Computed values

Compound  Symmetry  Case  Functional  Remark  Result  observed
YCu3Ga4  P4/mmm  -  r²SCAN  -  ε2 at 3 eV excluding the intraband (Drude) term 15; ε2 at 5 eV excluding the intraband (Drude) term 5.1  -
GaB7In4P8As4  Fmm2  -  PET-OMat-S (machine-learned potential)  -  polycrystalline shear modulus in the Voigt-Reuss-Hill approximation 54.38 GPa; E_Hill 137.6 GPa; maximum zone-centre phonon frequency ω_max of the modelled cell 657.9 1/cm; mixing energy relative to Ga2InP2As and B2InP2As in the Pmm2 structure 33.98 meV atom⁻¹; νH 0.265; Vickers hardness HV from an empirical formula 8.212 GPa  -
C22H17As  P2_1  -  r²SCAN+rVV10  -  energy above hull (E_hull) 193 meV atom⁻¹; cohesive energy (E_coh) 5.25 eV/atom; density 1.52 g/cm^3  -
Sr2Mg3Ag2  C2/m  -  r²SCAN  -  R(450 nm) 68 %; R(550 nm) 70 %; R(633 nm) 71 %; R(650 nm) 71 %  -
Sr2Au4Zn3Ge  P-4m2  -  r²SCAN  -  5d orbital population per Au atom (occupied states) 9.8; Au 5d-band center vs. EF (occupied states) -4.93 eV; 3d orbital population per Zn atom (occupied states) 10; Zn 3d-band center vs. EF (occupied states) -7.59 eV; 4s orbital population per Ge atom (occupied states) 1.7; Ge 4s-band center vs. EF (occupied states) -8.55 eV  -
VRh3  Pm-3m  -  r²SCAN  -  phonon cutoff frequency 286 1/cm; average phonon wavenumber 178 1/cm; θD (from mean phonon frequency) 342 K; largest phonon DOS gap 0 1/cm; zero-point vibrational energy (ZPVE) 33.1 meV atom⁻¹; specific heat at constant volume at 298 K 0.260 J/g·K  -
ZrTi2Ga4  I4/mmm  -  r²SCAN  -  4d orbital population per Zr atom (occupied states) 3.1; Zr 4d-band center vs. EF (occupied states) -1.70 eV; 3d orbital population per Ti atom (occupied states) 3.0; Ti 3d-band center vs. EF (occupied states) -1.44 eV; 4s orbital population per Ga atom (occupied states) 1.0; Ga 4s-band center vs. EF (occupied states) -6.89 eV  -
C4H12I4N2  P-1  -  r²SCAN+D3(BJ)  doubtful  electron effective mass 1.34 m_e  -
Zn2SnGeN4  Pmn2_1  -  r²SCAN  -  second-order elastic constant C11 311 GPa; second-order elastic constant C12 118 GPa; second-order elastic constant C13 88.6 GPa; second-order elastic constant C22 283 GPa; second-order elastic constant C23 92.9 GPa; second-order elastic constant C33 328 GPa  -
1L-Sb2Te2Se/1L-tin diselenide  -  -  r²SCAN+rVV10  unreliable, as it has next to no gap  interlayer binding energy per unit area 14.1 meV/Å^2; interfacial distance 3.55 angstrom; interlayer dipole step -0.160 eV  -
Rb3PdH5  P4/mbm  interstitial H  r²SCAN with HSE06 band edges  -  ZPL energy for hole capture by the -1 charge state 2.42 eV; relaxation energy for hole capture in charge state -1 0.79 eV; mean phonon energy Eph for capture of a hole by the -1 charge state 104 meV; classical activation barrier to radiationless hole capture at a centre of charge -1 0.83 eV; photoluminescence peak energy for radiative recombination of a valence-band hole with the defect in charge state -1 1.63 eV; PL FWHM (300 K, hole capture, initial charge -1) 0.69 eV  -
Zn3TeS2  Cc  Te antisite on the Zn site, Wyckoff position 4a (0.04, 0.4, 0.03)  r²SCAN with HSE06 band edges  -  double donor level (+1/+2) above Ev 0.48 eV; double donor level (+1/+2) below Ec 2.10 eV; donor level (0/+1) above Ev 1.05 eV; donor ionization energy (0/+1) 1.53 eV; acceptor ionization energy (-1/0) 1.66 eV; acceptor level (-1/0) below Ec 0.92 eV  -
Zn3Fe2Al4O12  C2/m  -  r²SCAN+U shifted to the HSE06 gap  -  direct optical absorption onset E_onset at 1 μm⁻¹ 3.55 eV; calculated optical absorption onset relative to Eg 0.07 eV; direct optical absorption onset E_onset at 10 μm⁻¹ 4.71 eV; α_direct at λ = 589 nm 0.00 per μm; photovoltaic efficiency limit of a 0.5 μm film from direct optical transitions 1.0 %  -
In2GaSbAs4  I-42m  -  GGA-PBEsol  -  average DOS within approximately ±0.2 eV of the Fermi level 0.269 states/eV per atom  -
KInSe2  P-3m1  using the KScSe2 cell parameters  r²SCAN  -  frequency of the lowest Γ-point optical mode (negative values denote imaginary frequencies) 93.37 1/cm; direction-averaged optical dielectric constant 5.945; n∞ (orientational average) 2.438  -
MgZr2Au  P4mm  -  GGA-PBEsol  without LO-TO splitting  ω_max(Γ) 238 1/cm  -
TiW4Cr  C2/m  -  r²SCAN  -  calculated E_gap 0.00 eV  -
SbHSF10  P2_1/c  -  r²SCAN+rVV10  -  mean atomic volume 12.8 Å^3/atom  volume 13.96 Å³/atom (130 K, diffraction)
HfSe2  R-3m  -  r²SCAN+rVV10  -  average Hf vibrational frequency ωav 107 1/cm; average Se vibrational frequency ωav 156 1/cm  -
CaLaBi6  P4/mmm  (112) surface, ending in CaLaBi6 over CaLaBi6  r²SCAN+rVV10  -  γ_surf 0.56 J/m²  -
HfNb3Zn4  I4/mmm  -  GGA-PBEsol  -  B0 149 GPa  -
ThPt2  I4/mmm  -  r²SCAN  -  6d orbital population per Th atom (occupied states) 2.6; Th 6d-band center vs. EF (occupied states) -3.20 eV; 5f orbital population per Th atom (occupied states) 0.6; Th 5f-band center vs. EF (occupied states) -2.45 eV; 5d orbital population per Pt atom (occupied states) 8.9; Pt 5d-band center vs. EF (occupied states) -3.49 eV  -
CeCd3  Fm-3m  -  r²SCAN  -  magnetization M 0.00 μB per atom  -
CaPt4Ge2  P4_2/mnm  -  r²SCAN  -  shear modulus 45 GPa; tensile modulus 125 GPa  -
Chevrel-phase MnMo6Se8  R-3  -  r²SCAN  -  ⟨q_Bader⟩(Mn) 1.19 e; ⟨q_Bader⟩(Mo) 0.84 e; ⟨q_Bader⟩(Se) -0.78 e  -
FeCrS3  R3c  -  r²SCAN  -  density 3.99 g/cm^3; E_hull (compound itself excluded from the hull) 78 meV atom⁻¹; cohesive energy (E_coh) 4.13 eV/atom  -
Hf2Mo3Si4  P2_1/c  -  r²SCAN  -  formation energy -0.67 eV/atom  -
SrSn2Se4  Fdd2  -  GGA-PBEsol  it relaxed far from the starting structure  formation energy -0.82 eV/atom  -
Pb3TiO6  Cmc2_1  hole-type charge carriers  HSE06 with spin–orbit coupling  -  maximum S²σ/τ at 300 K 12 ×10¹⁰ W/(m K² s); maximum S²σ/τ at 600 K 19 ×10¹⁰ W/(m K² s); maximum S²σ/τ at 900 K 21 ×10¹⁰ W/(m K² s)  -
Pt2AuAl (101)  P4/mmm  outermost layer half a plane of Au, subsurface Pt  r²SCAN  -  work function φ 4.99 eV  -
Al on amorphous HfSiO4  -  -  r²SCAN with HSE06 band edges  a learned potential made the glass; doubtful  hole Schottky barrier 4.87 eV  -
HgReO4  P2_1/c  -  r²SCAN+rVV10  -  second-order elastic constant C44 7.9 GPa; second-order elastic constant C55 11.8 GPa; second-order elastic constant C66 20.6 GPa; second-order elastic constant C15 4.8 GPa; second-order elastic constant C25 1.4 GPa; second-order elastic constant C35 0.2 GPa  -